{"formula": "Cl8 Mg2 Na1 Tl1", "sg": "#10", "xc": "r2SCAN", "energy above hull [meV/atom]": 45, "cohesive energy [eV/atom]": 3.10, "density [g/cm³]": 3.25, "formation energy with spin-orbit coupling [eV/atom]": -1.677}
{"formula": "Cu1 O8 Rb1 Se2", "sg": "#12", "xc": "r2SCAN", "energy above hull [meV/atom]": 50, "cohesive energy [eV/atom]": 3.55, "density [g/cm³]": 3.91}
{"formula": "Hf3 La4 O12", "sg": "#2", "xc": "r2SCAN", "energy above hull [meV/atom]": 87, "cohesive energy [eV/atom]": 7.37, "density [g/cm³]": 7.66, "formation energy with spin-orbit coupling [eV/atom]": -3.737}
{"formula": "Fe1 In1 Na2 O4", "sg": "#10", "xc": "r2SCAN+U", "energy above hull [meV/atom]": 26, "density [g/cm³]": 5.06}
{"formula": "C10H10Br2Cl6N2Sn", "sg": "#14", "xc": "r2SCAN+rVV10", "energy above hull [meV/atom]": 195, "cohesive energy [eV/atom]": 4.35, "density [g/cm³]": 2.31, "formation energy with spin-orbit coupling [eV/atom]": -0.336}
{"formula": "Ag1 F6 Zn2", "sg": "#136", "xc": "r2SCAN", "energy above hull [meV/atom]": 38, "cohesive energy [eV/atom]": 3.36, "density [g/cm³]": 5.22}
{"formula": "KNa3Cd4F12", "sg": "Im-3", "xc": "r2SCAN", "energy above hull [meV/atom]": 28, "cohesive energy [eV/atom]": 3.60, "density [g/cm³]": 4.42}
{"formula": "ordered CaSe0.5S0.5", "sg": "#129", "xc": "r2SCAN", "energy above hull [meV/atom]": 11, "cohesive energy [eV/atom]": 4.79, "density [g/cm³]": 3.22}
{"formula": "Be1 S2 Zn1", "sg": "#8", "xc": "r2SCAN", "energy above hull [meV/atom]": 42, "cohesive energy [eV/atom]": 3.85, "density [g/cm³]": 3.39}
{"formula": "CaZr2IrO8", "sg": "Cmmm", "xc": "r2SCAN", "energy above hull [meV/atom]": 94, "cohesive energy [eV/atom]": 6.21, "density [g/cm³]": 5.89, "formation energy with spin-orbit coupling [eV/atom]": -2.610}
{"formula": "Br8 Ca1 Na3 Tl3", "sg": "#166", "xc": "r2SCAN+rVV10", "energy above hull [meV/atom]": 31, "cohesive energy [eV/atom]": 3.17, "density [g/cm³]": 4.69, "formation energy with spin-orbit coupling [eV/atom]": -1.503}
{"formula": "KBiCuCl5", "sg": "C2/c", "xc": "r2SCAN+rVV10", "energy above hull [meV/atom]": 43, "cohesive energy [eV/atom]": 3.11, "density [g/cm³]": 3.61, "formation energy with spin-orbit coupling [eV/atom]": -1.291}
{"formula": "NiBrCl2", "sg": "P-1", "xc": "r2SCAN+U+rVV10", "energy above hull [meV/atom]": 52, "density [g/cm³]": 3.59}
{"formula": "CaIn2F8", "sg": "C2/m", "xc": "r2SCAN", "energy above hull [meV/atom]": 33, "cohesive energy [eV/atom]": 4.43, "density [g/cm³]": 4.39}
{"formula": "Ba4PdRe2O12", "sg": "C2/m", "xc": "r2SCAN", "energy above hull [meV/atom]": 0.0, "cohesive energy [eV/atom]": 5.59, "density [g/cm³]": 7.38, "formation energy with spin-orbit coupling [eV/atom]": -2.355}
{"formula": "Ba2 In3 Pa1 Te6", "sg": "#12", "xc": "r2SCAN+rVV10", "energy above hull [meV/atom]": 88, "cohesive energy [eV/atom]": 3.90, "density [g/cm³]": 5.86, "formation energy with spin-orbit coupling [eV/atom]": -1.043}
{"formula": "Ga2S3", "sg": "P21/c", "lab value": "Ga2S3 (Cc): cohesive energy 3.92 eV per atom (heats of formation); Ga2S3 (monoclinic, Cc): density 3.7 g/cm³ (298 K)", "xc": "r2SCAN", "energy above hull [meV/atom]": 58, "cohesive energy [eV/atom]": 3.66, "density [g/cm³]": 3.33}
{"formula": "C12H14N4O4", "sg": "#43", "xc": "r2SCAN+rVV10", "energy above hull [meV/atom]": 210, "cohesive energy [eV/atom]": 4.87, "density [g/cm³]": 1.53}
{"formula": "K1 Li1 O3 Pu1", "sg": "#11", "xc": "r2SCAN+U", "energy above hull [meV/atom]": 48, "density [g/cm³]": 5.85}
{"formula": "Rb6BrCl2F3", "sg": "C2/m", "xc": "r2SCAN+rVV10", "energy above hull [meV/atom]": 44, "cohesive energy [eV/atom]": 3.48, "density [g/cm³]": 3.52}
{"formula": "Ag1 Cl6 Ra2", "sg": "#14", "xc": "r2SCAN+rVV10", "energy above hull [meV/atom]": 7, "cohesive energy [eV/atom]": 3.76, "density [g/cm³]": 4.80, "formation energy with spin-orbit coupling [eV/atom]": -2.163}
{"formula": "Cd2 I1 P3", "sg": "#15", "xc": "r2SCAN", "energy above hull [meV/atom]": 4, "cohesive energy [eV/atom]": 2.59, "density [g/cm³]": 5.08, "formation energy with spin-orbit coupling [eV/atom]": -0.326}
{"formula": "Cs2PdI2Cl2", "sg": "Cmmm", "xc": "r2SCAN+rVV10", "energy above hull [meV/atom]": 44, "cohesive energy [eV/atom]": 3.06, "density [g/cm³]": 4.17, "formation energy with spin-orbit coupling [eV/atom]": -1.404}
{"formula": "Bi1 Hg2 I2", "sg": "#2", "xc": "r2SCAN+rVV10", "energy above hull [meV/atom]": 14, "cohesive energy [eV/atom]": 1.65, "density [g/cm³]": 7.96, "formation energy with spin-orbit coupling [eV/atom]": -0.231}
{"formula": "Mg1 Na2 S4 Zr1", "sg": "#10", "xc": "r2SCAN", "energy above hull [meV/atom]": 11, "cohesive energy [eV/atom]": 4.37, "density [g/cm³]": 2.99}
{"formula": "O6 Si2 W1", "sg": "#15", "xc": "r2SCAN+U", "remark": "One compound that might be among its lowest competing phases, W8O21 (from the Materials Project, space group Pbam, with 116 atoms in its primitive cell), went uncalculated, so the energy above the hull may be too low", "energy above hull [meV/atom]": 84}
{"formula": "Ge1 O6 V2", "sg": "#2", "xc": "r2SCAN+U", "energy above hull [meV/atom]": 61, "density [g/cm³]": 4.83}
{"formula": "ordered SnAs0.5P0.5", "sg": "#160", "xc": "r2SCAN+rVV10", "energy above hull [meV/atom]": 96, "cohesive energy [eV/atom]": 3.37, "density [g/cm³]": 4.51, "formation energy with spin-orbit coupling [eV/atom]": 0.021}
{"formula": "Ca2 Co1 Nb1 O6", "sg": "#14", "xc": "r2SCAN+U", "energy above hull [meV/atom]": 20, "density [g/cm³]": 4.94}
{"formula": "F6 Na1 Rh1 Zn1", "sg": "#163", "xc": "r2SCAN", "energy above hull [meV/atom]": 0.0, "cohesive energy [eV/atom]": 3.83, "density [g/cm³]": 4.36}
{"formula": "Bi1 K2 S4 Sb1", "sg": "#10", "xc": "r2SCAN+rVV10", "energy above hull [meV/atom]": 33, "cohesive energy [eV/atom]": 3.31, "density [g/cm³]": 4.25, "formation energy with spin-orbit coupling [eV/atom]": -0.828}
{"formula": "Ba1 Cs6 I8", "sg": "#148", "xc": "r2SCAN+rVV10", "energy above hull [meV/atom]": 47, "cohesive energy [eV/atom]": 3.05, "density [g/cm³]": 4.02, "formation energy with spin-orbit coupling [eV/atom]": -1.805}